HfTi3W2Al2 (space group Pn-3m) / DFT (r2SCAN) / volume: 17 Å³/atom
BaGa4Sb2O12 (space group I4/m) / DFT (r2SCAN) / shear modulus: 36.7 GPa / Young's modulus: 102 GPa / Poisson ratio: 0.39 / density: 6.17 g/cm³ / hydrostatic bulk modulus: 149 GPa / universal anisotropy index: 42
PbIn2S4 (space group Pnma) / DFT (r2SCAN) / bulk modulus: 63 GPa
Cs4Cd2PbSn (space group Amm2) / DFT (r2SCAN) / calculated least direct gap: 0.45 eV / calculated band gap with spin-orbit coupling: 0.45 eV
La4CuTe3 (space group P2/c) / r²SCAN+rVV10 / states at the Fermi level per eV per atom of its element (La 5d): 0.95 / states at the Fermi level per eV per atom of its element (La 4f): 0.10 / states at the Fermi level per eV per atom of its element (Cu 3d): 0.063 / states at the Fermi level per eV per atom of its element (Te 5s): 0.006 / states at the Fermi level per eV per atom of its element (Te 5p): 0.071
Fe2ScSnO6 (space group P1) / hybrid DFT (HSE06) / sizes of the largest moments within atomic spheres (Fe): 3.98 μB
MgBeSi2P4 (space group I-4), at 600 K / DFT (r2SCAN) / frequency below which heat is carried (50%): 87 cm-1 / frequency below which heat is carried (90%): 193 cm-1
BaSr2TiSn2O9 (space group P3m1) / rigid-ion Morse (force field) / volume: 13 Å³/atom
aluminum oxyfluoride (space group Pmmn) / r²SCAN+rVV10 / field gradient Vzz (Al): -1.87 ×10²¹ V/m² / field gradient's asymmetry (Al): 0.76 / quadrupole coupling size (Al): 6.63 MHz / highest NQR line (Al): 1.82 MHz / field gradient Vzz (O): 2.22 ×10²¹ V/m² / field gradient's asymmetry (O): 0.09
potassium dodecafluoro-closo-dodecaborate (space group C2/c) / DFT (r2SCAN) / mean electron effective mass: 0.75 m_e
AcBiTiO6 (space group P-31c) / hybrid DFT (HSE06) / calculated band gap: 3.3 eV
ZrSnS3 (space group Pnma), interstitial S, under the most favorable growth conditions for the defect / r²SCAN+rVV10 with HSE06 band edges (remark: further charges may be stable) / formation energy with Fermi level in mid gap: 1.69 eV
rock-salt CaO (space group Fm-3m), +0.8% biaxial strain in the (111) plane / DFT (PBEsol) / volume: 14 Å³/atom; vs experiment: unstrained CaO (Fm-3m): volume = 13.92 Å³/atom (300 K, diffraction)
VWCu2 (space group F-43m) / DFT (r2SCAN) / calculated band gap: 0.0 eV
NiPdTe (space group Pnma), (111) surface plane, spin polarization neglected / DFT (r2SCAN) / work function: 4.8 eV
La2PtGa3 (space group Pmm2) / DFT (r2SCAN) / elastic constant (C44): 34.1 GPa / elastic constant (C55): 26.7 GPa / elastic constant (C66): 35.7 GPa
K2Hg3Sn2S8 (space group Aea2) / DFT-LDA / formation energy: -0.5 eV/atom
CrTi(PO4)2 (space group P1) / r²SCAN+U / elastic constant (C11): 193 GPa / elastic constant (C12): 115 GPa / elastic constant (C13): 96.6 GPa / elastic constant (C22): 217 GPa / elastic constant (C23): 100 GPa / elastic constant (C33): 206 GPa
Cu2HfTe2Se (space group C2/m), Al at the Hf position, under the most favorable growth conditions for the defect / r²SCAN with HSE06 band edges / formation energy with Fermi level at valence band top (charge 0): 1.05 eV / formation energy with Fermi level at valence band top (charge -1): 1.07 eV
Sr3Fe2O8 (space group C2/m), (001) surface, ending in Sr over 2 O / DFT (r2SCAN) / outer atoms move out from slab middle (Sr): -0.14 Å
ordered Ga0.25Al0.75N (space group R3m), (0001) biaxial strain, ε∥ = +2%, ε⊥ = 0 / RS-DDH / calculated band gap: 4.7 eV; vs experiment: Ga0.25Al0.75N (alloy, wurtzite, P63mc): band gap = 5.25 eV (film, 300 K, deep-UV photoluminescence)
LaYAl4 (space group F-43m) / phonons alone in PBEsol, at 300 K / mean free path of electrons at 300 K: 3.0 nm
t-HfO2(001) grown on GaF3(01-12) / r²SCAN+rVV10 with HSE06 band edges / valence offset (film less substrate): 2.18 eV / conduction offset (film less substrate): 0.72 eV
RbKNbCl6 (space group P-31c) / r²SCAN+rVV10 / volume: 32 Å³/atom
Ta2IrTe6 (space group C2/m) / r²SCAN+rVV10 / states at Fermi level with spin-orbit coupling: 0.45 per eV per atom
BaInCrF6 (space group P3m1) / r²SCAN+U / energy above hull: 44 meV/atom / density: 5.18 g/cm³
Zn3WN4 (space group Pmn21), W antisite on the Zn site, site multiplicity 4, Wyckoff letter b, coordinates 0.25, 0.33, 0.5 / hybrid DFT (HSE06) / transition level above valence band (+1/0): 2.60 eV / transition level above valence band (0/-1): 2.67 eV / transition level above valence band (-1/-2): 3.30 eV / transition level below conduction band (-1/-2): 0.55 eV
CdGaON (space group Pmn21), temperature: 300 / DFT (r2SCAN) / lattice thermal conductivity along c at 300 K by the Boltzmann equation in r2SCAN: 22.25 W/(m K)
TcPt3 (space group I4/mmm) / DFT (r2SCAN) / mean Bader basin volume (Tc): 12.9 Å³ / mean Bader basin volume (Pt): 15.7 Å³
Hf4TiMo (space group Amm2), at 4 GPa / OFR2 / calculated band gap: 0.0 eV
La2RhGa4Sn2 (space group I4/mmm) / DFT (r2SCAN) / states at the Fermi level: 0.42 per eV per atom
AgHgPS4 (space group Pc), electrons / HSE06 with spin–orbit coupling / Seebeck coefficient at 600 K (doping 1e+18 per cm³): -438 μV/K / Seebeck coefficient at 600 K (doping 1e+19 per cm³): -245 μV/K / Seebeck coefficient at 600 K (doping 1e+20 per cm³): -94 μV/K / Seebeck coefficient at 600 K (doping 1e+21 per cm³): -59 μV/K